compound & symmetry & case & theory & remark & calculated band gap [eV] & experiment \\
\hline
CuRb$_{3}$I$_{2}$ & #71 & +1.5% (001) biaxial strain & DD-RSH-CAM & - & 3.7 & - \\
Hg$_{3}$SSe$_{2}$ & #156 & -2.4% [11$\bar{2}$0] uniaxial strain, lateral dimensions fixed & PBE0 & doubtful: the k-mesh, or the interpolation on it, may be too coarse & 0.5 & - \\
calcium metagermanate wollastonite & #2 & - & r²SCANh & - & 5.2 & - \\
Sc$_{2}$Sr$_{3}$O$_{6}$ & #139 & - & DD-r²SCANH & - & 5.2 & - \\
Na$_{2}$K$_{2}$STe & #99 & - & PBEsol+D3(BJ) & - & 2.1 & - \\
Cu$_{6}$MnMo & #187 & - & PBEsol+DMFT & not the ground state & 0.0 & - \\
Ga$_{2}$CuPt & #2 & - & DFT (r2SCAN) & - & 0.0 & - \\
CuCo$_{2}$NbTi & #40 & - & HISS & - & 0.0 & - \\
CsRbHgCl4 & P21/m & - & hybrid DFT (HSE06) & - & 4.1 & - \\
KCaMnBr5 & C2/c & - & r²SCAN+U+rVV10 & - & 4.5 & - \\
V$_{3}$B$_{2}$ & #127 & +0.8% (001) biaxial strain & DFT (LDA) & - & 0.0 & unstrained V3B2 (P4/mbm): band gap = 0 eV (metallic, no gap) \\
YBa$_{2}$SbO$_{6}$ & #225 & using the Ba$_{2}$ScSbO$_{6}$ cell parameters & hybrid DFT (HSE06) & - & 6.4 & - \\
silver fluorophosphate (Ag$_{2}$PO$_{3}$F) & #15 & - & hybrid DFT (HSE06) & - & 2.7 & - \\
iridium(IV) selenide (IrSe$_{2}$) & #62 & single point on the r2SCAN geometry & PBEsol-1/2 & - & 0.2 & optical gap = 1.0 eV (298 K, approximate) \\
Zn$_{2}$Mg$_{3}$Se$_{2}$Te$_{3}$ & #44 & - & hybrid DFT (HSE06) & - & 2.7 & - \\
Nb$_{2}$Ta & - & (001)-cut slab, roughly 10 Å in thickness, outermost Nb sites occupied by Ni & HSE12 & - & 0.0 & - \\
Pd$_{6}$Ti$_{2}$ZrMg$_{3}$ & #71 & - & HISS & - & 0.0 & - \\
Se3Te2 & Cc & +2.4% biaxial strain in the (001) plane & PBEsol+D3 & - & 0.7 & Te0.4Se0.6 (alloy, P3121): band gap = 1.25 eV (film, transmittance and reflectance) \\
SnInSrH & #156 & - & hybrid DFT (HSE06) & - & 0.8 & - \\
BiMgNa & #166 & - & PBEsol+D3(BJ) & - & 0.2 & - \\
Cs2LiAlCl6 & Fm-3m & at 1 GPa & WC & - & 4.0 & - \\
Bi$_{3}$AuPd$_{4}$Ba$_{2}$ & #115 & using the Ba$_{2}$Pd$_{4}$AuSb$_{3}$ cell parameters & AM05 & - & 0.0 & - \\
thallium dysprosium scandium sulfide Tl2DyScS4 & P2/m & - & hybrid DFT (HSE06) & 4f levels left out & 1.5 & - \\
2-MnP4 & P-1 & +2% biaxial strain in the (010) plane, other dimensions held & rev-vdW-DF2 & - & 0.5 & unstrained MnP4 (monoclinic 8-layer (8L), C2/c): band gap = 0.28 eV (single crystal, thermal gap, twice the resistivity activation energy, resistivity vs temperature) \\